orthorhombic Ba4AuN [Cmcm, #63]; r2SCAN; energy above hull 29 meV/atom; cohesive energy 3.27 eV/atom; states at Fermi level 0.58 per eV per atom; unenhanced Sommerfeld coefficient 8.22 mJ/(mol K²); density 5.00 g/cm³; formation energy with spin-orbit coupling -0.542 eV/atom
Mg2Co5B4 [Fmmm]; r²SCAN, quasi-harmonic to first order, at constant pressure, with the electrons' part, if any; heat capacity at constant pressure at 300 K by r2SCAN 219 J/(mol K)
tetragonal CaCo4Ga8 [I4/mmm, #139]; r2SCAN; energy above hull 49 meV/atom; cohesive energy 3.60 eV/atom; states at Fermi level 0.37 per eV per atom; unenhanced Sommerfeld coefficient 11.3 mJ/(mol K²); density 7.42 g/cm³
trigonal Mo3VSe3Te5 [P3m1, #156], under 6 GPa; PBEsol+DMFT; electronic heat capacity coefficient γ 21.94 mJ/(mol K²)
orthorhombic Sc2CuSb [Amm2, #38]; r2SCAN; energy above hull 88 meV/atom; cohesive energy 4.26 eV/atom; states at Fermi level 0.68 per eV per atom; unenhanced Sommerfeld coefficient 6.40 mJ/(mol K²); density 5.51 g/cm³; formation energy with spin-orbit coupling -0.636 eV/atom
orthorhombic ZnCo3F8 [C222, #21]; r²SCAN+U; isochoric heat capacity (50 K) 46 J/(mol K); isochoric heat capacity (100 K) 120 J/(mol K); isochoric heat capacity (200 K) 218 J/(mol K); isochoric heat capacity (298 K) 257 J/(mol K); isochoric heat capacity (600 K) 288 J/(mol K); isochoric heat capacity (1000 K) 295 J/(mol K)
Ta75N25 glass; r2SCAN (remark: a learned potential made the glass; some cells are partly ordered); states at Fermi level 0.52 per eV per atom; bare Sommerfeld coefficient 1.4 ×10⁻⁴ k_B/K per atom
amorphous Hf–Mg–Sr–O–N (25 at.% Hf, 10.4 at.% Mg, 3.1 at.% Sr, 57.9 at.% O and 3.7 at.% N); r²SCAN+rVV10 (remark: a learned potential made the glass); vibrational entropy at 300 K 2.44 k_B per atom; zero-point energy 66.7 meV/atom
tetragonal Zr3NbZn4 [P4/mmm, #123]; r2SCAN; energy above hull 87 meV/atom; cohesive energy 3.90 eV/atom; states at Fermi level 0.31 per eV per atom; unenhanced Sommerfeld coefficient 5.92 mJ/(mol K²); density 7.34 g/cm³
NiPt3 [Cmmm]; r2SCAN; energy above hull 10 meV/atom; cohesive energy 5.51 eV/atom; states at Fermi level 0.88 per eV per atom; unenhanced Sommerfeld coefficient 8.24 mJ/(mol K²); density 18.54 g/cm³; formation energy with spin-orbit coupling -0.081 eV/atom
monoclinic Sc8C3Se2 [C2/m, #12]; r2SCAN; energy above hull 52 meV/atom; cohesive energy 5.57 eV/atom; states at Fermi level 0.65 per eV per atom; unenhanced Sommerfeld coefficient 19.8 mJ/(mol K²); density 3.74 g/cm³
Hf3Ti3Al2 [Pmmm]; r2SCAN; energy above hull 40 meV/atom; cohesive energy 5.28 eV/atom; states at Fermi level 0.86 per eV per atom; unenhanced Sommerfeld coefficient 16.16 mJ/(mol K²); density 8.25 g/cm³; formation energy with spin-orbit coupling -0.238 eV/atom
hexagonal RuAl6Si2 [P-62m, #189]; PBEsol+DMFT; electronic heat capacity coefficient γ 6.228 mJ/(mol K²)
orthorhombic Y3Pd4In4 [Immm, #71]; r2SCAN; energy above hull 70 meV/atom; cohesive energy 4.27 eV/atom; states at Fermi level 0.58 per eV per atom; unenhanced Sommerfeld coefficient 15.1 mJ/(mol K²); density 8.00 g/cm³
tetragonal BaPd2SbAs [I4/mmm, #139]; r2SCAN; energy above hull 1 meV/atom; cohesive energy 3.99 eV/atom; states at Fermi level 0.39 per eV per atom; unenhanced Sommerfeld coefficient 4.55 mJ/(mol K²); density 7.88 g/cm³; formation energy with spin-orbit coupling -0.855 eV/atom
Ag6(AsF6)F6 [R-3]; r2SCAN; energy above hull 32 meV/atom; cohesive energy 3.16 eV/atom; states at Fermi level 0.36 per eV per atom; unenhanced Sommerfeld coefficient 16.1 mJ/(mol K²); density 5.35 g/cm³
hexagonal molybdenum monophosphide (MoP) [P-6m2, #187], ε_[1-100] = +0.8%, uniaxial; PBEsol+DMFT; electronic heat capacity coefficient γ 2.046 mJ/(mol K²); vs observed: MoP (P-6m2): Sommerfeld coefficient 2.38 mJ/(mol K²) (from the heat capacity, on a single crystal)
orthorhombic Ba4Mn3O10 [Cmce, #64]; r²SCAN+U; vibrational entropy (50 K) 32 J/(mol K); vibrational entropy (100 K) 109 J/(mol K); vibrational entropy (200 K) 257 J/(mol K); vibrational entropy (298 K) 381 J/(mol K); vibrational entropy (600 K) 641 J/(mol K); vibrational entropy (1000 K) 850 J/(mol K)
Y2MnSnO6 [R3]; r²SCAN+U; vibrational entropy (50 K) 12 J/(mol K); vibrational entropy (100 K) 48 J/(mol K); vibrational entropy (200 K) 133 J/(mol K); vibrational entropy (298 K) 205 J/(mol K); vibrational entropy (600 K) 359 J/(mol K); vibrational entropy (1000 K) 482 J/(mol K)
tetragonal SrMn3HfN5 [P4/nmm, #129]; PET-OMat, harmonic, at constant volume, on a structure that the potential relaxed and DFT didn't; harmonic heat capacity at 298 K by a learned potential 201 J/(mol K)
monoclinic NiSi2P3 [Cm, #8], Imm2 configuration; PBEsol+DMFT; electronic heat capacity coefficient γ 3.936 mJ/(mol K²)
cubic Ta3Ag [Pm-3n, #223]; r2SCAN; lowest optical phonon at the zone centre (negative if imaginary) 73.52 cm⁻¹; mean linear thermal expansion coefficient at 300 K 8.123 10⁻⁶/K; mean Grüneisen parameter at 300 K 2.035; heat capacity at constant pressure at 300 K 101.68 J/(mol K); entropy at 298.15 K 169.44 J/(mol K)
CrVO4-type TiPO4 [Cmcm]; r²SCAN+U; isochoric heat capacity (50 K) 7.8 J/(mol K); isochoric heat capacity (100 K) 31.8 J/(mol K); isochoric heat capacity (200 K) 71.4 J/(mol K); isochoric heat capacity (298 K) 95.4 J/(mol K); isochoric heat capacity (600 K) 129.0 J/(mol K); isochoric heat capacity (1000 K) 141.0 J/(mol K)
rhombohedral Hf2CTe [R3m, #160]; r2SCAN; energy above hull 40 meV/atom; cohesive energy 6.58 eV/atom; states at Fermi level 0.17 per eV per atom; unenhanced Sommerfeld coefficient 1.56 mJ/(mol K²); density 11.76 g/cm³; formation energy with spin-orbit coupling -0.920 eV/atom